Computed values

Crystal  Symmetry  Case  measured  Functional  Result
LaIrSi  P2<sub>1</sub>3, cubic  -  Sommerfeld coefficient 2.799 mJ/(mol K²) (at a low temperature, from the heat capacity, on a polycrystal), superconducting temperature 2.3 K (LaIrSi (ZrOS) type)  Eliashberg theory (on r2SCAN's linear response, with PBEsol's spin-orbit correction)  Sommerfeld coefficient γ (r2SCAN, SOC-corrected where applicable) 3.16 mJ/(mol K²); superconducting transition temperature from anisotropic Eliashberg theory in r2SCAN, including any correction for spin-orbit coupling 0.0 K; electron-phonon coupling constant λ 0.36; isotropic Migdal–Eliashberg critical temperature 0.0 K; electron–phonon coupling constant times mean square phonon energy (r2SCAN, including any spin–orbit correction) 129 meV²; logarithmic moment ω<sub>log</sub> of the Eliashberg spectral function at the r2SCAN level, after any spin-orbit correction 11.5 meV
hcp Ru  P6<sub>3</sub>/mmc, hexagonal  -  Sommerfeld coefficient 2.8 mJ/(mol K²) (A3)  r2SCAN with the coupling to phonons  Sommerfeld coefficient γ (r2SCAN, SOC-corrected where applicable) 2.67 mJ/(mol K²)
LuCu<sub>2</sub>  I4/mmm, tetragonal  -  LuCu2 (Imma): Sommerfeld coefficient 5.7 mJ/(mol K²) (from 1.5 to 300 K, from the heat capacity, on a polycrystal)  Eliashberg theory (on r2SCAN's linear response, with PBEsol's spin-orbit correction)  Sommerfeld coefficient γ (r2SCAN, SOC-corrected where applicable) 2.95 mJ/(mol K²); superconducting transition temperature from anisotropic Eliashberg theory in r2SCAN, including any correction for spin-orbit coupling 0.0 K; electron-phonon coupling constant λ 0.23; isotropic Eliashberg T<sub>c</sub> (r2SCAN, SOC-corrected where applicable) 0.0 K; electron–phonon coupling constant times mean square phonon energy (r2SCAN, including any spin–orbit correction) 47 meV²; logarithmically averaged phonon energy ħω_log 11.9 meV
rocksalt ScS  -  spin-orbit: if heavy  Sommerfeld coefficient 5.16 mJ/(mol K²) (below 9 K, from the specific heat, on a polycrystal)  r2SCAN with the coupling to phonons  Sommerfeld coefficient γ (r2SCAN, SOC-corrected where applicable) 4.56 mJ/(mol K²)
Zr<sub>5</sub>Sn<sub>3</sub>  P6<sub>3</sub>/mcm, hexagonal  -  Sommerfeld coefficient 14 mJ/(mol K²) (from the heat capacity, on a polycrystal)  Eliashberg theory (on r2SCAN's linear response, with PBEsol's spin-orbit correction)  Sommerfeld coefficient γ (r2SCAN, SOC-corrected where applicable) 10.53 mJ/(mol K²); superconducting transition temperature from anisotropic Eliashberg theory in r2SCAN, including any correction for spin-orbit coupling 0.0 K; electron-phonon coupling constant λ 0.28; isotropic Eliashberg T<sub>c</sub> (r2SCAN, SOC-corrected where applicable) 0.0 K; electron–phonon coupling constant times mean square phonon energy (r2SCAN, including any spin–orbit correction) 75 meV²; logarithmically averaged phonon energy ħω_log 14.1 meV
AlB2-type VB<sub>2</sub>  -  -  Sommerfeld coefficient 4.83 mJ/(mol K²)  r2SCAN with the coupling to phonons  Sommerfeld coefficient γ (r2SCAN, SOC-corrected where applicable) 3.79 mJ/(mol K²)
In  I4/mmm  -  Sommerfeld coefficient 1.69 mJ/(mol K²) (body-centered tetragonal)  r2SCAN with the coupling to phonons  Sommerfeld coefficient γ (r2SCAN, SOC-corrected where applicable) 1.99 mJ/(mol K²)
rocksalt ZrN  -  -  Sommerfeld coefficient 2.66 mJ/(mol K²) (nearly stoichiometric composition)  r2SCAN with the coupling to phonons  Sommerfeld coefficient γ (r2SCAN, SOC-corrected where applicable) 2.82 mJ/(mol K²)